Simulation summary

| Compound | Space group | Case | lab value | Theory | Atomic volume [Å³/atom] |
|---|---|---|---|---|---|
| BSi2P | I-42d | +2.4% uniaxial strain along [100] | - | r2SCAN | 15 |
| SbF3 | #173 | at 4 GPa | SbF3 (Ama2) at ambient pressure: volume = 16.76 Å³/atom (diffraction) | rev-vdW-DF2 | 14 |
| C18H8N4O2 | #12 | at 6 GPa | C18H8N4O2 (C2/m) at ambient pressure: volume = 10.04 Å³/atom (296 K, diffraction) | r2SCAN+D3(BJ) | 8 |
| CaLaAuSe3 | #63 | - | - | r2SCAN+rVV10 | 26 |
| LaYScAlO6 | #146 | - | - | SevenNet-l3i5+D3(BJ) (machine-learned potential) | 12 |
| BaMgYTaO6 | #216 | - | - | BEEF-vdW | 13 |
| BaPt6Ga4 | #187 | - | - | r2SCAN | 17 |
| RbPmMgBr6 | #163 | - | - | r2SCAN+rVV10 | 36 |